First-principles data

Q: What does r2SCAN+rVV10 give for the (10-12) facet of trigonal La3Sb2P in P-3m1?
A: The surface energy is 0.7 J/m2.

Q: What does r2SCAN+U give for Bi4MnFe3O12 in P1?
A: The spontaneous polarisation is 101 μC/cm² and the switching barrier upper bound is 46.5 meV/atom.

Q: What does r2SCAN meta-GGA give for orthorhombic Fe3Rh3Ir2 intermetallic in Pmmm?
A: The calculated band gap with spin-orbit coupling is 0.00 eV.

Task: estimate the r2SCAN meta-GGA result for rhombohedral cesium potassium cobalt hydride CsK2CoH6 in R-3.
Answer: energy above hull 37 meV/atom, cohesive energy 2.37 eV/atom and density 2.97 g/cm³

Q: What does HSE06 hybrid DFT give for trigonal strontium magnesium antimonide SrMg2Sb2 in P-3m1?
A: The calculated least direct gap is 2.18 eV.

Q: What does r2SCAN+rVV10 give for Pr3RuCl3 in Pnma?
A: The mean Bader basin volume (Pr) is 22.7 Å³, the mean Bader basin volume (Ru) is 28.2 Å³ and the mean Bader basin volume (Cl) is 27.1 Å³.

Q: What does r2SCAN+rVV10 give for VN(100)/monolayer PbI2?
A: The unrelaxed work of separation is 0.308 J/m², the spacing is 3.35 Å, the work function of the contact is 3.794 eV and the change of vacuum level on adding the sheet is 0.022 eV.

Q: What does HSEsol give for orthorhombic Cd4P2I3 in Pbca?
A: The volume is 28 Å³/atom.
When it is measured, the volume is 28.83 Å³/atom (diffraction).

Q: What does HSE06 hybrid DFT give for monoclinic silver aluminum oxide AgAl6O9 in P2/m?
A: The calculated band gap is 0.0 eV.

Q: What does AM05 give for half-Heusler BiCoZr (-1% [110] uniaxial strain)?
A: The calculated smallest direct gap is 1.701 eV.

Task: estimate the GGA-PBEsol result for tetragonal NpAsTe in P4/nmm.
Answer: lattice constant a 4.055 Å, lattice constant c 8.694 Å, density 10.21 g/cm³, mean distance to the nearest neighbour 2.965 Å, shortest distance from As to its first shell of neighbours 2.867 Å and longest distance from As to its first shell of neighbours 2.977 Å
In the lab, NpAsTe (P4/nmm) shows a = 4.23, c = 8.982 Å (ZrSiS type).

Q: What does r2SCAN meta-GGA give for UAs2 in P4/nmm?
A: The energy of formation is -0.9 eV/atom.
Measurements on it find a formation enthalpy of -251 kJ/mol (298 K).

Task: estimate the r2SCAN meta-GGA result for orthorhombic lead zirconate (PbZrO3) in Pbam.
Answer: mean linear thermal expansion (100 K) 4.1 ppm/K, mean linear thermal expansion (200 K) 5.5 ppm/K, mean linear thermal expansion (300 K) 6.4 ppm/K, mean linear thermal expansion (400 K) 6.8 ppm/K, mean linear thermal expansion (500 K) 7.1 ppm/K and mean linear thermal expansion (700 K) 7.3 ppm/K

Q: What does r2SCAN meta-GGA give for the (110) facet of tetragonal TiBe4 intermetallic in I4/mmm?
A: The work function is 4.6 eV.

Task: estimate the HSE06+SOC result for negative charge carriers (e⁻) in orthorhombic tungsten trioxide (WO3) in Pbcm.
Answer: Seebeck coefficient at 900 K (doping 1e+18 per cm³) -634 μV/K, Seebeck coefficient at 900 K (doping 1e+19 per cm³) -437 μV/K, Seebeck coefficient at 900 K (doping 1e+20 per cm³) -246 μV/K and Seebeck coefficient at 900 K (doping 1e+21 per cm³) -90 μV/K

Q: What does r2SCAN meta-GGA give for Co3GaSn5 in C2/m?
A: The field gradient Vzz (Ga) is -16.2 ×10²¹ V/m², the field gradient's asymmetry (Ga) is 0.87, the quadrupole coupling size (Ga) is 67.1 MHz and the highest NQR line (Ga) is 37.5 MHz.